r²SCAN with HSE06 band edges run on SrCuScSe₂S [Cmcm], missing selenium atom (remark: further charges may be stable) finished: transition level above valence band (+2/+1) = 0.94 eV, transition level below conduction band (+2/+1) = 0.68 eV, transition level above valence band (+1/0) = 1.02 eV, transition level below conduction band (+1/0) = 0.59 eV
TPSS run on In₅GaP₅Sb [Pmm2] (remark: doubtful: it includes the strain energy of another functional's geometry) finished: formation energy = -0.17 eV/atom
vdW-DF-C09 run on Mg₃Se₂Te [I4̄m2] finished: volume = 29.0 Å³/atom
r2SCAN run on Ca₂Rh₄AlSi₃ [P4̄m2] finished: permittivity at 633 nm (ε1) = -7.3, permittivity at 633 nm (ε2) = 14
r2SCAN run on BaZnNpO₅ [C2/c] finished: energy above hull = 69 meV/atom, cohesive energy = 5.56 eV/atom, density = 6.68 g/cm³, formation energy with spin-orbit coupling = -2.840 eV/atom
r²SCAN+U shifted to the HSE06 gap run on Li₆V₂O₇ [P1̄] finished: refractive index at 589 nm (at 43° from c) = 1.96, refractive index at 589 nm (at 44° from a) = 2.02, refractive index at 589 nm (at 55° from c) = 2.18
r2SCAN run on KZn(CO₃)F [P6̄c2] finished: electrons per atom (filled shells, O 2p) = 4.9, band centre from the valence band top (filled shells, O 2p) = -3.26 eV, electrons per atom (filled shells, F 2p) = 5.8, band centre from the valence band top (filled shells, F 2p) = -2.54 eV
r2SCAN run on SrSiO3 [Pm-3m] finished: shear modulus = 164 GPa, Young's modulus = 397 GPa, Poisson ratio = 0.21, density = 5.55 g/cm³, hydrostatic bulk modulus = 229 GPa, universal anisotropy index = 1.1; vs measured: bulk modulus 211 GPa (diamond-anvil cell P-V data); SrSiO3 (monoclinic, C2/c): density 3.65 g/cm³
PBEsol run on SrLaPt₂Ga₂ [P3̄m1] finished: lowest optical phonon at the zone centre (negative if imaginary) = 57.22 cm⁻¹, resistivity from phonons at 300 K (in the basal plane) = 23.25 μΩ cm, resistivity from phonons at 300 K (along c) = 51.24 μΩ cm, electron-phonon coupling constant λ = 0.486, electrons' mean free path at 300 K = 5.620 nm
r²SCAN+U run on ZrTiO₄ [C2] finished: volume = 12.9 Å³/atom
r²SCAN+U run on K₄YNp₃O₁₂ [C2/m] finished: energy above hull = 3 meV/atom, density = 6.13 g/cm³
r²SCAN+rVV10 run on Ca₅Ag₂Bi₅ [C2/m] finished: mean interband ε2 from 800 to 2500 nm = 12
r²SCAN+rVV10 run on Ba₈As₅I [I4̄] finished: mean Bader basin volume (Ba) = 29.4 Å³, mean Bader basin volume (As) = 44.3 Å³, mean Bader basin volume (I) = 46.6 Å³
r2SCAN run on HfTa₂Si [Cmcm] finished: nearest neighbours (Ta–Si) = 2.59 Å, nearest neighbours (Hf–Si) = 2.77 Å
PBEsol+SOC run on Ta₂Si [I4/mcm] finished: density of states within about 0.4 eV of the Fermi level = 0.530 states/eV per atom
r²SCAN+rVV10 run on Rh (001) deposited on TiSi₂ (111) (C54 type) (remark: this method failed its lab check) finished: work of separation = 5.06 J/m², work of adhesion (at most twice the metal's surface energy) = 5.06 J/m², contact angle = 50 degrees
r²SCAN+U run on NaFeInF₆ [P4₂nm] finished: formation energy = -2.79 eV/atom
r²SCAN+rVV10 run on Ba₁₀Bi₃Sb₃ [P6̄2m] finished: mean Bader charge (Ba) = 1.17 e, mean Bader charge (Bi) = -1.83 e, mean Bader charge (Sb) = -1.89 e
r2SCAN run on Pd₃AgGa₂ [P4/mmm] finished: unscreened plasma energy of free electrons = 6.73 eV, least unscreened plasma energy over polarisations = 6.49 eV, lowest plasmon = 11.73 eV, plasmonic quality −ε1/ε2 at 633 nm = 0.72, sunlight absorbed by an opaque piece = 32 %, daylight through a 10 nm film = 37 %
HSEsol run on Cu₂HgSiSeTe₃ [Cm], (0 1 0) surface, 12.8 Å film (remark: doubtful: the cells may differ in a second way, such as a distortion that only some of them made, so their differences needn't come from the stated change) finished: surface electron affinity = 4.70 eV
PBEsol run on MgInAlO₄ [R3m] finished: mean electron effective mass = 0.30 m_e
vdW-DF-cx run on PdAu₄Al [Amm2] finished: density of states within about 0.2 eV of the Fermi level = 0.342 states/eV per atom
r2SCAN run on Pd₃Sn₂As [Cmc2₁] finished: density = 9.23 g/cm³, energy above competing phases = 27 meV/atom, cohesive energy = 4.06 eV/atom, states at Fermi level = 0.31 per eV per atom
r²SCAN+rVV10 run on AgZnInTe3 [C2221], (130) surface finished: surface ionization energy = 5.33 eV
r²SCAN+D3(BJ) run on SiSSe [Ima2], at 8 GPa finished: calculated band gap = 1.90 eV
PBEsol+D3 run on In₄P₃Bi [P4̄3m] finished: lowest optical phonon at the zone centre (negative if imaginary) = 40.15 cm⁻¹
r²SCAN with HSE06 band edges run on NaErO₂ [C2/c], chlorine-on-oxygen substitution, site 8f at 0.21 0.44 0.21 (remark: further charges may be stable) finished: emission width at 300 K (hole capture at charge 0) = 0.60 eV
r2SCAN run on Y2CF2 [P-3m1] finished: rms displacement along one axis at 298 K (Y) = 0.066 Å, rms displacement along one axis at 298 K (C) = 0.075 Å, rms displacement along one axis at 298 K (F) = 0.088 Å
r²SCAN+SOC run on Cu2InGaTe2Se2 [C2] (remark: The undoped crystal's own electrons and holes change the coefficient by 10 μV/K or more up to 10¹⁹ per cm³ at 600 K and up to 10¹⁹ at 900 K, and the second set's often at heavier doping and lower temperature too. Those values, of which some even have their sign reversed, hang on the gap, and on giving electrons and holes the same relaxation time. r2SCAN usually makes a gap too narrow. HSE06 gives these bands a gap of 0.84 eV) finished: undoped Seebeck coefficient (300 K) = -357 μV/K, undoped Seebeck coefficient (600 K) = -182 μV/K, undoped Seebeck coefficient (900 K) = -130 μV/K
r²SCAN+rVV10 run on CrHfO₅ [C222₁] finished: net magnetic moment = 0.00 μB/atom
r2SCAN run on Ni₈In₂Bi [P4/mmm] finished: resistivity times mean free path along worst axis = 33.6 ×10⁻¹⁶ Ω m²
r2SCAN run on Mg₃Ni₂Ge [Fd3̄m] finished: states at the Fermi level per eV per atom of its element (Ni 3d) = 0.65, states at the Fermi level per eV per atom of its element (Ge 4s) = 0.043, states at the Fermi level per eV per atom of its element (Ge 4p) = 0.59